[measured] Mn2As (C38, P4/nmm, 6 atoms per cell): unit cell volume = 89.75 Å³
[measured] C3H5O2N9 (P21/c, 76 atoms per cell, 173 K, diffraction): unit cell volume = 750.8 Å³
[measured] CaTiO3 (E2_1 (perovskite type), Pm-3m, Z = 1): unit cell volume = 55.31 Å³
[measured] NbC (face-centred cubic, Fm-3m, Z = 4): unit cell volume = 89.25 Å³
[measured] BH6C6IO2 (P-1, Z = 2, 193 K, diffraction): unit cell volume = 396 Å³
[measured] CaMn7O12 (R-3, hexagonal axes, Z = 3, diffraction): unit cell volume = 598.9 Å³
[measured] C11H8N2 (Cc, 84 atoms per cell, 150 K, diffraction): unit cell volume = 818.4 Å³
[measured] KLuW2O8 (C2/c, 48 atoms per cell, 293 K, diffraction): unit cell volume = 616.7 Å³
[measured] Al2Os (I4/mmm, 6 atoms per cell): unit cell volume = 83.01 Å³
[measured] HgBa2CuO4 (Hg-1201, P4/mmm, Z = 1): unit cell volume = 143.7 Å³
[measured] Er2Si2O7 (P21/c, 22 atoms per cell, diffraction): unit cell volume = 279.2 Å³
[measured] AgInS2 (chalcopyrite, I-42d, 16 atoms per cell): unit cell volume = 380.7 Å³
[measured] K2ZrSi3O9 (wadeite, P63/m, Z = 2): unit cell volume = 418.1 Å³
[measured] CdGa2Se4 (I-4, Z = 2, structure refinement): unit cell volume = 354.8 Å³
[measured] (UO)2ErS3 (I4/mmm, 16 atoms per cell): unit cell volume = 298.4 Å³
[measured] CaC6 (R-3m, hexagonal axes, 21 atoms per cell, powder X-ray diffraction): unit cell volume = 220.7 Å³
[measured] Rb4Sn2Au7 (R-3m, hexagonal axes, Z = 3, diffraction): unit cell volume = 1165 Å³
[measured] PrB2Rh3 (P6/mmm, Z = 1, diffraction): unit cell volume = 80.19 Å³
[measured] SmPd2P2 (I4/mmm, 10 atoms per cell, powder XRD): unit cell volume = 165.9 Å³
[measured] C8H5NO2 (P-1, 32 atoms per cell, 296 K, diffraction): unit cell volume = 338.6 Å³
[measured] PrOs2 (Fd-3m, 24 atoms per cell, diffraction): unit cell volume = 450 Å³
[measured] CoFeMnGa (F-43m, 16 atoms per cell, 300 K, powder X-ray diffraction): unit cell volume = 196.2 Å³
[measured] YHg2 (P6/mmm, Z = 1, diffraction): unit cell volume = 69.7 Å³
[measured] KCdCO3F (P-6c2, Z = 2, 293 K, diffraction): unit cell volume = 202 Å³